| crystal | space group | system | functional | remark | result | lab value |
|---|---|---|---|---|---|---|
| GeSi3C4 | P3m1, trigonal | ε_[0001] = -1.5%, uniaxial | GLLB-SC | - | calculated smallest direct gap 4.602 eV | - |
| face-centered cubic Ir | - | - | PBEsol | - | elastic constant C44 285.6 GPa; Poisson's ratio (Hill average) 0.243; longitudinal speed of sound in a polycrystal 5.619 km/s; transverse speed of sound in a polycrystal 3.275 km/s; elastic Debye temperature 448.0 K | C44 256 GPa (single crystal, 300 K), Poisson's ratio 0.26, longitudinal speed of sound 5380 m/s (fcc, 293 K), transverse speed of sound 3042 m/s (polycrystal, 293 K), Debye temperature 425 K (A1) |
| Al3GaP4 | P-43m | - | r2SCAN | doubtful: it includes the strain energy of another functional's geometry | energy of mixing from GaP and AlP in the F-43m structure 1.843 meV/atom | - |
| SrCuSeF | P4/nmm, tetragonal | - | r2SCAN+rVV10 with independent particles and HSE06's gap | - | electronic permittivity by independent particles 5.32; spread of the onset of absorption between polarisations 0.80 eV; limiting solar efficiency of a film 500 nm thick 9.5 %; absorption coefficient at 589 nm 0.00 per μm | - |
| HfCo3B (hafnium cobalt boride) | P4/mbm, tetragonal | double counting: fixed, kelvin: 600 | PBEsol+DMFT at 600 K with a fixed double counting, paramagnetic | - | paramagnet's gap by DMFT 0.0 eV; paramagnet's largest lasting local moment along one axis by DMFT 1.7 μB; largest instantaneous local moment along one axis by DMFT 1.92 μB | - |
| Ru(0001) at −1.5% strain, 140 °C, 100 Pa | - | - | VASP (RPBE) | counted from water less hydrogen | energy of adsorbed O -0.16 eV | - |
| ThPS | P4/nmm | - | r2SCAN | - | formation energy -1.76 eV/atom | - |
| CaF2-type PtGa2 | - | - | r2SCAN | - | density of states within about 0.2 eV of the Fermi level 0.352 states/eV per atom; mean Fermi velocity 11.40 10⁵ m/s; shear modulus (Hill average) 23.27 GPa; Young's modulus (Hill average) 65.96 GPa; elastic constant C11 153.8 GPa; elastic constant C12 122.7 GPa | - |
| Pd7Ag4Ge6 (palladium silver germanide) | Im-3m, cubic | - | a learned potential, quasi-harmonic to first order, on a structure that the potential relaxed and DFT didn't | - | thermal expansion along c at 300 K by a learned potential 15.1 10⁻⁶/K | - |
| VGeSi | P4/nmm, tetragonal | - | PBEsol | - | lowest optical phonon at the zone centre (negative if imaginary) 157.1 cm⁻¹; resistivity from phonons at 300 K (in the basal plane) 11.42 μΩ cm; resistivity from phonons at 300 K (along c) 16.61 μΩ cm; electron-phonon coupling constant λ 0.229; electrons' mean free path at 300 K 10.19 nm | - |
| LuAl(BO3)2 | R-3, rhombohedral | - | DD-r2SCANH with spin-orbit coupling | - | excess of the least direct gap over the band gap by DD-r2SCANH 0.14 eV | - |
| ReCoP2 (rhenium cobalt phosphide) | P6_3/mmc, hexagonal | - | r2SCAN | - | net magnetic moment 0.00 μB/atom | - |